Simulation summary

When rhombohedral Y5C3 in R-3m is calculated with r2SCAN, the V/N is 21.9 Å^3/atom. We ran HSE06 on LiZn2AlSe4 in I-42m and found that its V/N is 23.0 Å^3/atom. When monoclinic PtSi2As4 in C2/m is calculated with r2SCAN+rVV10, the V/N is 21.5 Å^3/atom. When trigonal TlNpSnBr6 in P-31c is calculated with r2SCAN+rVV10, the V/N is 37.5 Å^3/atom. When Nb2CAs MAX phase in P63/mmc is calculated with HSE06, the V/N is 14.1 Å^3/atom. We ran r2SCAN+rVV10 on tetragonal PdTeI in P4_2/mmc and found that its V/N is 29.4 Å^3/atom. We ran r2SCAN+rVV10 on MnSnS2 in Pnma and found that its V/N is 23.1 Å^3/atom. We ran LDA on tetragonal Na2AlF5 in P4/mmm and found that its V/N is 12.2 Å^3/atom. We ran r2SCAN on tetragonal MnCoIr6 in P4/mmm and found that its V/N is 13.7 Å^3/atom. We ran r2SCAN on Ti3GeC in Cmcm and found that its V/N is 13.8 Å^3/atom. We ran r2SCAN on monoclinic La6Ag2N in P2_1/c and found that its V/N is 30.2 Å^3/atom. We ran r2SCAN+U on orthorhombic Sr3Co2O5Cl2 in Imm2 and found that its V/N is 15.3 Å^3/atom. When Sr3Co2O5Cl2 (I4/mmm) is measured, the volume is 15.06 Å³/atom (diffraction). When tetragonal LiThF5 in I4_1/a is calculated with r2SCAN, the V/N is 13.4 Å^3/atom. We ran r2SCAN on tetragonal FeAlN2 in P-4m2 and found that its V/N is 10.7 Å^3/atom. When orthorhombic Hf2TiC2 in Pmmn is calculated with r2SCAN, the V/N is 14.0 Å^3/atom. We ran SevenNet-l3i5 (machine-learned potential) on tetragonal ScNiRhSi2 in I-4m2 and found that its V/N is 14.8 Å^3/atom.